Calculated properties

Within PET-OMAD-S (machine-learned potential), Pb3Se2Te (space group P-3m1) (remark: without LO-TO splitting) is found to have a highest zone-center phonon of 127 cm⁻¹.
Within HSE, GaO (space group P21/m) is found to have a calculated band gap of 0.0 eV.
PdAgSnSb (space group P3m1) was studied in GGA-PBE, where its density of states within about 0.2 eV of the Fermi level equals 0.418 states/eV per atom and its mean Fermi velocity equals 8.196 10⁵ m/s.
Within optB88-vdW, AlLaSi (space group P-6m2) is found to have a mean Fermi velocity of 4.090 10⁵ m/s.
Within r2SCAN+U, CrTl3O4 (space group Imm2) is found to have a volume of 19 Å³ per atom.
Within LDA, AlScGa2As4 (space group Pc) ((2+2) SL) (remark: doubtful: it includes the strain energy of another functional's geometry) is found to have a formation energy of -0.4 eV per atom.
Within PBEsol+DMFT at 600 K with J = 0.4 eV and a fixed double counting, Y6Co6Ni16Al (space group Fm-3m) (j: 0.4, double counting: fixed, kelvin: 600) is found to have a magnetic ions' share of the states at the poorer edge of the gap by DMFT, taken as 0 if there is no gap or a wide band sets it of 0.0 %.
antifluorite Li2Te (uniaxial strain ε = +2.4% along [111]) was studied in PET-MAD-S 1.6 (machine-learned potential), where its volume equals 23 Å³ per atom. Experimentally, unstrained Li2Te (Fm-3m) has a volume of 22.93 Å³/atom (diffraction).
Ta2WCP (space group Cmcm) was studied in r²SCAN, where its shear modulus equals 86 GPa and its Young's modulus equals 233 GPa.
Eu3S2F4 (space group I4/mmm) was studied in GGA-PBE, where its largest atomic moment equals 6.38 μB, its magnetisation equals 1.41 T, its size of the spin polarisation at Fermi level equals 100 % and its lead of parallel spins over the best other order equals 6 meV per magnetic atom.
Within r²SCAN, BaYO4B (space group P-6) is found to have a bulk modulus of 93 GPa.
Pr2CoScO6 (space group P21/c) was studied in r²SCAN, where its volume equals 12 Å³ per atom.